First-principles data

- ScInW2N6 (space group Pm): LDA volume per atom 14 Å³ per atom
- Ti2V3 (space group Fmmm): HSE06 volume per atom 15 Å³ per atom
- HgGaO2 (space group C2/m): r2SCAN volume per atom 14 Å³ per atom
- tetragonal TaW7 (space group P4/mmm): optB86b-vdW volume per atom 16 Å³ per atom
- monoclinic C3H8N4O2 (space group P21/c): r2SCAN+rVV10 volume per atom 8 Å³ per atom [expt.: volume 9.07 Å³/atom (293 K, diffraction)]
- orthorhombic Sc11Ir4Ga9 (space group Cmmm): r2SCAN volume per atom 18 Å³ per atom
- Sc3GaN4 (space group I4/mmm), at 2.5 GPa: PBEsol volume per atom 11 Å³ per atom
- hexagonal ZrMn6Ga2Sn4 (space group P6/mmm): r2SCAN volume per atom 18 Å³ per atom
- orthorhombic HfSiC2 (space group Pmc21), -2.4% biaxial strain in the (001) plane: PET-OMAD-S (machine-learned potential) volume per atom 12 Å³ per atom
- Fe2BiSbO8 (space group Immm), +2.4% uniaxial strain along [100]: HSE06 volume per atom 12 Å³ per atom
- orthorhombic La5CoGe2 (space group Pbam): r2SCAN volume per atom 29 Å³ per atom
- orthorhombic BaCa3S4 (space group Cmmm), Imma order: HSE06 volume per atom 26 Å³ per atom
- orthorhombic Sc3Ga2Al (space group Cmmm): r2SCAN volume per atom 19 Å³ per atom
- tetragonal ScNiRu2C (space group P4/mmm): r2SCAN volume per atom 13 Å³ per atom
- rhombohedral SrCaIrGa (space group R3m): r2SCAN+rVV10 volume per atom 30 Å³ per atom
- rhombohedral HfNb3S6 (space group R-3): MACE-MPA-0 (machine-learned potential) volume per atom 22 Å³ per atom
- monoclinic TaMoO5 (space group C2/c): r2SCAN+U volume per atom 12 Å³ per atom
- monoclinic Sr2LaSe3 (space group C2/m): r2SCAN+rVV10 volume per atom 29 Å³ per atom
- monoclinic C7H14ClNO2 (space group P21/m): r2SCAN+rVV10 volume per atom 8 Å³ per atom
- trigonal nickel diselenide (NiSe2) (space group P-3m1): r2SCAN+rVV10 volume per atom 18 Å³ per atom [expt.: NiSe2 (Pa-3): volume 17.65 Å³/atom (diffraction)]
- tetragonal Fe2Co2PtNi (space group P4/mmm): r2SCAN volume per atom 12 Å³ per atom
- cubic ZrTaV4 (space group F-43m), 1 + 1 superlattice: HSE06 volume per atom 15 Å³ per atom
- orthorhombic Pd5Au6Zn (space group Immm): r2SCAN volume per atom 16 Å³ per atom
- CoPtSi2 (space group Pmn21): PBEsol volume per atom 13 Å³ per atom